At the r2SCAN level, the (001) surface of Ta5GeB2 (I4/mcm) (ending in Ge over 2 Ta and, on the other side, ending in 2 Ta over TaB2) shows a mean specific surface energy of 2.74 J/m^2 and a tensile surface stress averaged over both faces and all in-plane directions of 3.6 N/m.

At the r2SCAN level, ZnPd2AuO6 (Cmmm) shows a mean Bader basin volume V_Bader of Zn of 9.7 Å³, a mean Bader basin volume V_Bader of Pd of 12.0 Å³, a mean Bader basin volume V_Bader of Au of 16.7 Å³ and a mean Bader basin volume V_Bader of O of 10.6 Å³.

According to r2SCAN, Li3PuO4 (I4/mmm) has a volume per atom of 10.1 Å3/atom.

At the MS0 level, SrH2PbO2BrCl (Cm) (+2% uniaxial strain along [100]) shows an elastic strain energy of 0.503 meV atom⁻¹ and a σ_uniaxial (tensile > 0) of 0.582 GPa.

At the rev-vdW-DF2 level, Bi substituting for Ge (5-fold site) in La3Pd4Ge4 (C2/m) (1 in 12) shows an average DOS within approximately ±0.4 eV of the Fermi level of 0.650 states/eV per atom.

As measured, MnPS3 (C2/m) has a band gap of 3.0 eV. According to LDA, MnPS3 (C2/m) has a calculated lowest direct bandgap of 1.040 eV.

At the r2SCAN level, the sodium strontium lead fluoride Na2SrPbF6 (R3) shows an ab-plane effective electron mass of 1.2 mₑ and an electron effective mass along c of 0.62 mₑ.

According to r2SCAN, the magnesium manganese molybdenum nitride MgMnMo2N4 (P2/c) has a root mean square displacement (RMSD) of Mo along the crystallographic a axis at 298 K of 0.042 angstrom, a root-mean-square displacement of molybdenum atoms along b at 298 K of 0.041 angstrom, a 298 K rms displacement ⟨u_c²⟩^(1/2) of molybdenum atoms of 0.040 angstrom, a root mean square displacement (RMSD) of N along the crystallographic a axis at 298 K of 0.057 angstrom, a root-mean-square displacement of nitrogen atoms along b at 298 K of 0.058 angstrom and a 298 K rms displacement ⟨u_c²⟩^(1/2) of nitrogen atoms of 0.058 angstrom.

According to PBEsol, Ti7Co3Zn2C7 (P4/mmm) has a shear modulus of 141 GPa and a Young's modulus E of 352 GPa.

At the HSE06 level, Cs2P2S7Y (C2) shows a calculated Eg of 3.30 eV.

At the PBEsol level, GeNi2Si (Fm-3m) (12 GPa) shows a lowest zone-center optical phonon frequency (negative if imaginary) of 153.7 cm^-1.

At the r2SCAN level, YbP2O6 (Cc) shows a calculated Eg^dir of 0.20 eV and a calculated band gap in the presence of spin-orbit coupling of 0.00 eV.